With GGA-PBE, we obtain for a (0001) slab of hexagonal GeO2 (11.2 Å film) a theoretical E_g (direct) of 3.257 eV. In experiments on bulk GeO2 (hexagonal, quartz type, P3121), the band gap is 6.6 eV.
Calculations on MgLi2In (space group Fm-3m, no. 225) with PET-OMAD-S (machine-learned potential) yield a bulk modulus of 32 GPa.
Calculations on Pd4Ga3Si (space group R3, no. 146) with PBEsol with the coupling to phonons yield a linear specific heat coefficient of 4.78 mJ/(mol K²).
Calculations on KNaAs2H4 (space group C2, no. 5) with r2SCAN+rVV10 yield a theoretical electronic band gap of 2.49 eV.
With GGA-PBE, we obtain for ScInAlN3 (space group P3m1, no. 156) a heat of formation of -0.87 eV/atom.
With GGA-PBEsol, we obtain for alpha-Ga2O3 a lattice parameter a of 5.006 Å, a cell parameter along the c axis of 13.46 Å, a mass density of 6.394 g/cm³, a mean nearest-neighbour distance of 1.932 Å, a minimum first-shell distance around Ga of 1.932 Å and a longest center-to-vertex distance in the Ga coordination polyhedron of 2.081 Å. In experiments on it, a = 4.979, c = 13.429 Å (α (corundum type), 297 K, X-ray diffraction) and the density is 6.4666 g/cm³ (α, corundum).
Calculations on AgCuF3 (space group Pnma, no. 62) with r²SCAN yield a mass density of 6.08 g/cm³ and an energy of cohesion of 3.46 eV/atom.
Calculations on Mn2SiO4 (space group I-42d) with r2SCAN+U yield a maximum on-site magnetic moment of 4.09 Bohr magnetons, a saturation magnetic polarisation J_s of 0.00 T and an energy of the lowest non-ferromagnetic order relative to the ferromagnetic state of -48 meV per magnetic atom. When Mn2SiO4 (tephroite, Pnma) is measured, the ordered moment is 2.56 μB (single crystal, for Mn, 20 K, M1 site, antiferromagnetic component, in applied magnetic field, polarized neutron diffraction).
With r²SCAN, we obtain for TmAuIn (space group P-62m) a mass density of 12.11 g/cm³, a decomposition energy ΔE_d (compound minus competing phases) of -62 meV/atom and a DOS at E_F of 0.31 per eV per atom.
Calculations on InSn2Cl5 (space group P21/c, no. 14) (gap: HSE06, wavelength: 589, thickness: 500) with r2SCAN+rVV10 with independent particles and HSE06's gap yield a variation of the optical absorption onset with polarisation of 0.23 eV, an optical absorption coefficient α at 589 nm of 0.00 per μm, a theoretical maximum solar cell efficiency for a film 500 nm thick of 1.4 %, an IPA optical dielectric constant of 5.00 and a V_d of 13.4.
With GGA-PBEsol, we obtain for AuAg2Sb (space group P3m1) a bulk modulus of 101 GPa.
With PET-MAD, by classical dynamics, we obtain for Na2SnTeO6 (space group P6322, no. 182) (element: Na, temperature: 600, vacancies: 2) a base-10 logarithm of the sodium tracer diffusivity D* (or its upper bound) at 600 K and 2% vacancies on the Na sublattice, by MD using a universal MLIP of -5.94 cm²/s, a log₁₀ σ_Na (ionic, 600 K, 2% of Na sites vacant, universal-potential MD, value or upper limit) of -0.94 S/cm and an Arrhenius activation energy of sodium diffusivity with 2% of sodium sites unoccupied from MD simulations using a foundation potential of 0.14 eV.
Calculations on B2 MgY with DFT-LDA yield a density of states N(E) averaged over approximately E_F ± 0.2 eV of 1.214 states/eV per atom, an average electron speed at the Fermi level of 2.940 10⁵ m/s, an orientationally averaged unscreened plasma frequency of 3.641 eV and an orientationally averaged ρλ figure of merit of 12.00 10⁻¹⁶ Ω m².
Calculations on zircon LuVO4 with PET-OMAD-S (machine-learned potential) yield a volume of 12.9 A^3/atom. Experiment gives LuVO4 (I41/amd) a volume of 12.80 Å³/atom (298 K, diffraction).
With r²SCAN, we obtain for LaPt2Sn2 (space group P4/nmm) a net spin moment of 0.00 μB per atom.
Calculations on K2TeI4 (space group P4/mmm, no. 123) (no spin) with r²SCAN yield a mass density of 3.69 g/cm³ and an energy of cohesion of 2.29 eV/atom.
Calculations on AgTbTe2 (space group P21212, no. 18) (temperature: 300) with Boltzmann equation in PET-OMat, on a structure that the potential relaxed and DFT didn't yield an off-diagonal share of the lattice thermal conductivity at 300 K in an MLIP-based BTE calculation of 37 %, a relative contribution of four-phonon processes to the scattering of heat-carrying modes at 300 K, from the Boltzmann transport equation with a machine-learned potential of 11 % and a mean free path above which phonons carry half of the heat at 300 K (Boltzmann transport, machine-learned potential) of 19.0 nm.
With r²SCAN, we obtain for BaRh2Sn2 (space group I4/mmm) (no spin) a theoretical electronic band gap of 0.00 eV.
With PBE+D3(BJ), we obtain for a 2D sheet of ZnIn2S4 (two layers, turned 180°, S over Zn) (remark: doubtful) a density of states N(E) averaged over approximately E_F ± 0.2 eV of 0.100 states/eV per atom.
With the Bethe-Salpeter equation (on r2SCAN's bands), we obtain for KAlO2 (space group P41212) (gap: G0W0) a lowest singlet exciton binding energy from the Bethe–Salpeter equation of 0.842 eV, an offset above S_1 of the lowest singlet exciton that is not optically dark of 150 meV and a singlet–triplet exchange splitting of the lowest exciton of 112.8 meV.
With DFT-LDA, we obtain for MgZnO2 (space group P-6m2, no. 187) (+1% biaxial strain in the (0001) plane) a volume of 10.8 A^3/atom.
With r²SCAN, we obtain for TmMn6Sn6 (space group P6/mmm, no. 191) (remark: 4f moments left out) a maximum on-site magnetic moment of 3.62 Bohr magnetons, a saturation magnetic polarisation J_s of 0.00 T, a Fermi-level spin polarization magnitude of 0.0 % and an energy of the lowest non-ferromagnetic order relative to the ferromagnetic state of -6 meV per magnetic atom.
With PET-OMAD-S (machine-learned potential), we obtain for wulfenite (PbMoO4) (space group I41/a, no. 88) (remark: without LO-TO splitting) a highest-frequency Γ mode without LO–TO splitting of 848 cm⁻¹. Experimentally, PbMoO4 (I41/a) has a highest zone-centre phonon of 876 cm⁻¹ (tetragonal wulfenite, powder, Raman spectroscopy).
Calculations on Na3Li4Ca4Bi5 (space group I-4, no. 82) with r²SCAN yield a mass density of 4.44 g/cm³, a decomposition energy ΔE_d (compound minus competing phases) of 83 meV/atom and an energy of cohesion of 2.60 eV/atom.